First-principles data

r2SCAN+rVV10 gives La$_{5}$Sb$_{2}$As$_{2}$ (Cmce, orthorhombic) a closest La–As contact distance of 3.08 angstrom and a closest La–Sb contact distance of 3.20 angstrom. r²SCAN gives Sc3RhC4 (Immm) (remark: has imaginary modes) a phonon ω$_{min}$ (imaginary modes negative) of -121 1/cm and a frequency of the highest phonon mode of 1111 1/cm. r²SCAN predicts that NaAg2IrCl8 (P2/m, no. 10) has a Curie–Weiss temperature of 118 K. HSE06 + SOC predicts that hole transport in GeP$_{3}$ (R$\bar{3}$m, rhombohedral) has a thermoelectric power at 600 K and a carrier density of 1e+18 cm⁻³ of 5 uV/K, a thermoelectric power at 600 K and a carrier density of 1e+19 cm⁻³ of 5 uV/K, a thermoelectric power at 600 K and a carrier density of 1e+20 cm⁻³ of 5 uV/K and a thermoelectric power at 600 K and a carrier density of 1e+21 cm⁻³ of 4 uV/K. HSE06 gives PtSnMoSe$_{6}$ (P3m1, trigonal) a near-Fermi-level density of states (DOS, window half-width ≈ 0.2 eV) of 0.073 states/eV per atom. r²SCAN predicts that Sc2NiSi (P21/m) (remark: metallic, and in good metals electrons carry most of the heat) has a B/G of 1.79, a longitudinal wave speed c$_{L}$ of 6.47 km s⁻¹, a shear wave velocity of 3.66 km s⁻¹, a Debye-averaged speed of sound of 4.07 km s⁻¹, a Θ$_{D}$ of 467 K and a minimum lattice thermal conductivity of 1.1 W/m-K. PBEsol predicts that TiCoCuIn (F$\bar{4}$3m, cubic) has a mean atomic volume of 14.0 Å³ per atom. r²SCAN predicts that YAuZn$_{4}$ (P$\bar{6}$m2, hexagonal) has a shear elastic modulus of 48 GPa and an elastic modulus of 123 GPa. HSE06 gives Mg2FeH6 (Fm-3m) a calculated minimum direct energy gap of 4.25 eV and a calculated SOC-corrected band gap of 4.22 eV. r2SCAN+rVV10 and r2SCAN gives In2TeSe2 (I41md) (remark: signs depend on the cell's orientation) a piezoelectric coefficient d$_{15}$ of -8.4 pC/N, a piezoelectric coefficient d$_{31}$ of -3.9 pC/N and a piezoelectric coefficient d$_{33}$ of 6.5 pC/N. r2SCAN + SOC gives VNi$_{5}$Ga$_{4}$ (P4/mmm, tetragonal) a magnetization due to electron spin of 0.21 T. HSE06 predicts that PbZnS2 (I-42d) (remark: doubtful: it relaxed to a cell whose proportions differ from the given one's by over 8%) has a heat of formation of -0.59 eV/atom. r²SCAN predicts that Al$_{5}$C$_{3}$N (P6$_{3}$mc, hexagonal) has a direction-averaged coefficient of linear thermal expansion (CLTE) at 300 K of 5.1 ×10⁻⁶ K⁻¹, a mean α$_{L}$ (300–1000 K) of 7.0 ×10⁻⁶ K⁻¹, a fully quasi-harmonic thermal expansion coefficient at 300 K of 5.1 ×10⁻⁶ K⁻¹, a Gruneisen constant at 300 K of 1.09, a thermal pressure coefficient at 300 K of 2.6 MPa/K and a relative volume increase due to zero-point motion of 0.89 % of volume. HSE12s predicts that C$_{3}$H$_{7}$NO$_{2}$Se (P2$_{1}$2$_{1}$2$_{1}$, orthorhombic) (lattice fixed to that of C$_{3}$H$_{7}$NO$_{2}$S) has a calculated E$_{gap}$ of 5.61 eV. r²SCAN predicts that Pb$_{2}$SiS$_{4}$ (Fddd, orthorhombic) has a clamped-ion permittivity ε$_{∞}$ computed with the r2SCAN functional of 6.94. r²SCAN gives Hf$_{2}$V$_{2}$Rh (I4/mmm, tetragonal) a shortest V–V bond length of 2.64 angstrom and a closest Hf–Rh contact distance of 2.81 angstrom. r²SCAN predicts that C15 PuRu$_{2}$ has a mean atomic volume of 17.8 Å³ per atom. In experiments on PuRu2 (Fd-3m), the volume is 17.38 Å³/atom (diffraction). PBEsol predicts that ScRh$_{2}$Ge$_{2}$ (I4/mmm, tetragonal) has a mean atomic volume of 16.3 Å³ per atom. r2SCAN with HSE06 band edges predicts that a N$_{Si}$ center in Ti$_{2}$Pt$_{2}$SnSi (Pm, monoclinic) (Wyckoff position 1a (0.25, 0, 0.24)) (remark: further charges may be stable) has a zero-phonon line (ZPL) for hole capture at q = -2 of 0.74 eV, a lattice relaxation energy for hole capture by the -2 charge state of 0.10 eV, an average phonon energy for hole capture in charge state -2 of 30 meV, a Huang–Rhys factor S (lower bound, hole capture, q = -2) of 3.4, a classical barrier ΔE$_{b}$ for non-radiative hole capture in the -2 charge state of 0.98 eV and an E$_{em}$ (radiative h⁺ capture, initial charge -2) of 0.63 eV. r2SCAN+rVV10 gives Tl2GeSe3 (P-1) a mean atomic volume of 29.1 Å³ per atom. r²SCAN gives Sc2SnO2 (I4/mmm) an ε$_{1}$ at 633 nm of 2.9 and an imaginary dielectric function ε$_{2}$(633 nm) of 5.0. r2SCAN+rVV10 gives C$_{12}$H$_{12}$HgN$_{6}$O$_{8}$ (P$\bar{1}$, triclinic) a convex hull distance ΔE$_{hull}$ of 385 meV per atom, an atomization energy per atom of 4.69 eV/atom, a crystal density of 2.46 g/cm3 and a formation enthalpy with spin-orbit coupling of -0.257 eV/atom. r²SCAN gives NaNS$_{2}$O$_{4}$F$_{2}$ (P2$_{1}$/c, monoclinic) an elastic constant C$_{44}$ of 11.2 GPa, an elastic constant C$_{55}$ of 5.1 GPa, an elastic constant C$_{66}$ of 7.4 GPa, an elastic constant C$_{15}$ of 1.9 GPa, an elastic constant C$_{25}$ of 0.4 GPa and an elastic constant C$_{35}$ of -1.6 GPa. PBE0 predicts that the (C$_{O}$ + H$_{i}$) complex in c-In$_{2}$O$_{3}$ (remark: the host may rearrange around C_O–H_i(+5); C_O–H_i(+5) may not be converged) has a metastable transition level ε(+5/+6) measured from the VBM of 1.51 eV.